Computed values

Compound; Space group; Case; Method; Result; observed
PtB; P-1; -; r2SCAN meta-GGA; "modulus of rigidity (G) 74.8 GPa; Young's modulus of elasticity 202 GPa; transverse contraction ratio 0.35; calculated density 14.5 g/cm^3; incompressibility K 204 GPa; A_U 4.0"; PtB (hexagonal, P63/mmc): density = 17.25 g/cm³ (theoretical density)
In2Ga2STe3; P3m1; -; rVV10; "elastic stiffness c44 8.01 GPa; ν (Hill average) 0.284"; -
NbAgO4; C2; -; r2SCAN meta-GGA; "calculated density 5.13 g/cm^3; energy above the convex hull of competing phases 40 meV atom⁻¹; E_coh 5.16 eV per atom"; -
IrNiMg4; P4/mmm; -; r2SCAN meta-GGA; net spin moment 0.00 μB/atom; -
BaTi3B4O12; C2; -; r2SCAN+U shifted to the HSE06 gap; "computed optical absorption onset relative to E_g 0.00 eV; threshold energy for direct absorption of 10 per micrometer 1.57 eV; direct contribution to the absorption coefficient at 589 nm 0.00 per μm; ideal solar cell efficiency for a 0.5 μm thick absorber with direct absorption only 13.2 %"; -
CuZnSr4O6; C2/m; -; PBEsol+DMFT; "maximum dynamically screened moment of a d shell in the paramagnetic state 0.780 Bohr magnetons; maximum equal-time d-shell moment 0.919 Bohr magnetons"; -
fluorite-type Al2Pt; -; -; r2SCAN meta-GGA; formation energy -0.98 eV per atom; formation enthalpy = -0.8706 eV/atom (quoted from the de Boer and Pretorius compilations)
Cd2SSe; I-42d; -; M11-L; computed min. direct gap 1.393 eV; -
In2Se2S; C2/m; holes; r2SCAN with spin–orbit coupling; "highest power factor normalised by the relaxation time at 300 K 27 ×10¹⁰ W/(m K² s); highest power factor normalised by the relaxation time at 600 K 40 ×10¹⁰ W/(m K² s); highest power factor normalised by the relaxation time at 900 K 48 ×10¹⁰ W/(m K² s)"; -
RhMgSrGe2; I-4m2; -; r2SCAN meta-GGA; "R at λ = 450 nm 46 %; R at λ = 550 nm 40 %; R at λ = 633 nm 36 %; R at λ = 650 nm 37 %"; -
trigonal ZrS2(0001)/trigonal GaPO4(0001); -; -; r2SCAN+rVV10; "ideal work of separation 0.322 J/m²; shortest interfacial contact distance 2.49 Å; dipole-induced potential shift at the interface -1.14 eV"; -
SnCaSr2O; P4/mmm; -; r2SCAN+rVV10; "electric field gradient V_zz at Sr -5.91 ×10²¹ V/m²; asymmetry parameter η of the Sr EFG tensor 0.00; Sr quadrupolar coupling constant C_Q (absolute value) 43.6 MHz; highest nuclear quadrupole resonance frequency of strontium 7.27 MHz; electric field gradient V_zz at Ca -3.71 ×10²¹ V/m²; asymmetry parameter η of the Ca EFG tensor 0.00"; -